First-principles data

With HSE06 hybrid DFT, we obtain for BiIn12O28Sb3 (C2/m, #12) a volume per atom of 12.2 Å³/atom. Calculations on Cr3O13P3Sr (P21/m, #11) with r²SCAN+U yield a volume per atom of 12.0 Å³/atom. Calculations on Zn2Cd2SSeTe2 (Amm2) (-1.6% biaxial strain in the (001) plane) with Stillinger-Weber (force field) yield a volume per atom of 26.8 Å³/atom. With r2SCAN meta-GGA, we obtain for Gd(SeO4)Cl (C2/m) a volume per atom of 16.5 Å³/atom. With r2SCAN meta-GGA, we obtain for Sc3TiNi8 (R3m) a volume per atom of 13.1 Å³/atom. Calculations on BaGeSr (Pnma, #62) with r2SCAN meta-GGA yield a volume per atom of 36.5 Å³/atom. With GFN1-xTB (tight binding), we obtain for B1 CTi (+1% uniaxial strain along [111]) a volume per atom of 9.8 Å³/atom. Experiment gives unstrained CTi (Fm-3m) a volume of 10.13 Å³/atom (diffraction). Calculations on ZnAs (P-1) with PET-OMat-S (machine-learned potential) yield a volume per atom of 21.7 Å³/atom. As measured, ZnAs (Pbca) has a volume of 19.49 Å³/atom (300 K, diffraction). With r2SCAN meta-GGA, we obtain for Co4Ni (P63/mmc, #194) a volume per atom of 10.6 Å³/atom. Calculations on Eu5O12Ru2 (C2/m, #12) with r2SCAN meta-GGA yield a volume per atom of 13.8 Å³/atom. With r2SCAN meta-GGA, we obtain for CdCu15Ge7LaS32Zn8 (P-4, #81) a volume per atom of 19.1 Å³/atom. Calculations on AgF3Ge (Cmc21, #36) with r2SCAN meta-GGA yield a volume per atom of 14.9 Å³/atom.